Calculated properties

Calculations on Ra2GdNbO6 in Fm-3m with r2SCAN shifted to the HSE06 gap yield an onset of direct absorption at 10 per μm of 5.02 eV, a direct absorption at 589 nm of 0.00 per μm and an efficiency of an ideal solar cell 0.5 μm thick by direct absorption of 0.0 %.
With DFT-r2SCAN, we obtain for Li2Rh in P6/mmm a states at the Fermi level per eV per atom of its element (Rh 4d) of 0.59.
Calculations on the (210) surface plane of ordered W0.8Mo0.2 in I4/m with DFT-r2SCAN yield a work function of 4.42 eV.
With r2SCAN+U, we obtain for Ba2MnSnO6 in Fm-3m a mean spins with what they induce (Mn) of 3 μB.
Calculations on SrCa4P8 in C2/m (300 K) with DFT-r2SCAN yield a frequency below which heat is carried (50%) of 64 cm-1 and a frequency below which heat is carried (90%) of 171 cm-1.
Calculations on a Hf_Ga center in glassy GaO (atomic ratio Ga:O = 40:60) (⟨…⟩ over sites) with DFT-HSE06 (remark: this method failed its lab check; a learned potential made the glass; the carrier often lies away from the defect; often metastable) yield a transition level above valence band (+1/-1) of 3.85 eV and a transition level below conduction band (+1/-1) of -0.11 eV.
With DFT-r2SCAN, we obtain for ScPdZnIn in F-43m a states at the Fermi level per eV per atom of its element (Sc 3d) of 0.85, a states at the Fermi level per eV per atom of its element (Pd 4d) of 0.17, a states at the Fermi level per eV per atom of its element (Zn 3d) of 0.012, a states at the Fermi level per eV per atom of its element (In 5s) of 0.024 and a states at the Fermi level per eV per atom of its element (In 5p) of 0.32.
With DFT-r2SCAN, we obtain for MgZr2Ir9 in P4/mmm a bulk modulus of 277 GPa.
With r2SCAN+rVV10, we obtain for Sn2S3 in P21/m (300 K) a median free path (heat carriers) of 23 nm, a median speed (heat carriers) of 2.0 km/s and a median lifetime (heat carriers) of 12 ps.
With PET-OMat-S+D3(BJ) (machine-learned potential), we obtain for AuAlTe2 in R-3m (remark: without LO-TO splitting) a highest zone-center phonon frequency of 319 cm⁻¹.
With DFT-r2SCAN, we obtain for Ta6Fe7 in R3m a volume of 14.4 Å³ per atom.
Calculations on Co3In2O8 in C2/m with DFT-PBEsol yield a mean surface energy of the equilibrium shape of 1.268 J/m², a flatness of the equilibrium shape of 1.03, an elongation of the equilibrium shape of 1.01 and a formation energy of a 5 nm particle of -1.186 eV per atom.
Calculations on Sr2AsI in R-3m with DFT-r2SCAN yield a formation energy of -1.70 eV per atom.
With r2SCAN+U, we obtain for Tl2MnPuCl8 in P-1 a theoretical band gap of 0.56 eV.
With r2SCAN+U, we obtain for GaCr2O6 in P42/mnm a quadrupole coupling size (Cr) of 19.5 MHz and a highest NQR line (Cr) of 10.4 MHz.
Calculations on K2HAt in Pnma with r2SCAN+rVV10 yield a theoretical least direct gap of 3.82 eV, a theoretical band gap with spin-orbit coupling of 3.63 eV and a theoretical least direct gap with spin-orbit coupling of 3.63 eV.
With DFT-r2SCAN, we obtain for defect pyrochlore PbSnO3 (under 6 GPa) a lattice constant a of 10.48 Å, a density of 8.627 g/cm³, a mean distance to the nearest neighbour of 2.143 Å, a shortest distance from O to its first shell of neighbours of 2.038 Å, a longest distance from O to its first shell of neighbours of 2.038 Å and a change in volume of -3.906 %. As measured, PbSnO3 (phase not stated) at ambient pressure has a density of 8.1 g/cm³. As measured, PbSnO3 (Fd-3m) at ambient pressure has a = 10.719 Å (diffraction).
With DFT-r2SCAN, we obtain for CuAlS2 in P-4m2 a rms displacement along one axis at 0 K (Cu) of 0.053 Å, a rms displacement along one axis at 0 K (Al) of 0.051 Å and a rms displacement along one axis at 0 K (S) of 0.049 Å.
With DFT-r2SCAN, we obtain for Sr6Y2Ga4O15 in C2 a formation energy of -2.90 eV per atom.
Calculations on glassy AlMgOx (Al:Mg = 59:41) with r2SCAN with HSE06's shift (remark: a learned potential made the glass) yield a theoretical Tauc gap of 4.986 eV and a refractive index at 633 nm of 1.665.
With DFT-r2SCAN, we obtain for AlLa on amorphous Al2O3 (remark: a learned potential made the glass; this method failed a lab check: effective work function on HfO₂) an effective work function of 3.49 eV.
With r2SCAN+rVV10, we obtain for La8Sb3Te4S in R-3m a reflectance (450 nm) of 30 %, a reflectance (550 nm) of 27 %, a reflectance (633 nm) of 24 % and a reflectance (650 nm) of 23 %.
With r2SCAN + spin-orbit coupling, we obtain for electron carriers in half-Heusler LuNiBi (remark: The undoped crystal's own electrons and holes change the coefficient by 10 μV/K or more up to 10¹⁹ per cm³ at 300 K, up to 10²⁰ at 600 K and up to 10²⁰ at 900 K, and the second set's often at heavier doping and lower temperature too. Those values hang on the gap, and on giving electrons and holes the same relaxation time. HSE06 gives these bands a gap of 0.09 eV) a Seebeck coefficient at 900 K (doping 1e+18 per cm³) of -20 μV/K, a Seebeck coefficient at 900 K (doping 1e+19 per cm³) of -36 μV/K, a Seebeck coefficient at 900 K (doping 1e+20 per cm³) of -161 μV/K and a Seebeck coefficient at 900 K (doping 1e+21 per cm³) of -140 μV/K.
Calculations on HfTiSi in P4/nmm with PET-OMat-S (machine-learned potential) (remark: without LO-TO splitting) yield a highest zone-center phonon frequency of 339 cm⁻¹.
Calculations on Au2ZnGeS2Se2 in Fmm2 with DFT-r2SCAN (remark: doubtful) yield a lattice constant c of 11.85 Å.
With DFT-r2SCAN, we obtain for CaMg2Ti2O7 in Cmc21 an energy above hull of 51 meV/atom, a cohesive energy of 6.13 eV/atom and a density of 3.86 g/cm³.
With PET-OMAD-S (machine-learned potential), we obtain for Ir4Cd4AlB in C2/m (remark: without LO-TO splitting) a highest zone-center phonon frequency of 689 cm⁻¹.
Calculations on Ta4AuC3 in P63/mmc (rich: C) with DFT-r2SCAN yield a surface energy of the lowest termination of the easiest face at the C-rich limit of 1.00 J/m² and a work function of the lowest termination of the easiest face at the C-rich limit of 4.42 eV.
Calculations on Ba6AuZn5 in Cmmm with DFT-r2SCAN yield an interband ε2 (3 eV) of 3.4 and an interband ε2 (5 eV) of 3.4.
With DFT-r2SCAN, we obtain for Nb4Mo2C3As3 in C2/c a plasma frequency of 2.91 eV, a rms Fermi velocity of 3.04 ×10⁵ m/s, a resistivity times mean free path of 18.9 ×10⁻¹⁶ Ω m², a lowest plasma frequency of 2.66 eV, a highest plasma frequency of 3.04 eV and a resistivity times mean free path along best axis of 17.1 ×10⁻¹⁶ Ω m².
With DFT-r2SCAN, we obtain for Y3RhSi3 in C2/m a density of 5.32 g/cm³, an energy above competing phases of -5 meV/atom, a cohesive energy of 5.54 eV/atom and a states at Fermi level of 0.52 per eV per atom.
With r2SCAN with HSE06 band edges, we obtain for Zr3Ga2 on O-terminated diamond(110) (remark: this method failed its lab check) an electron barrier of 3.04 eV and a hole barrier of 2.25 eV.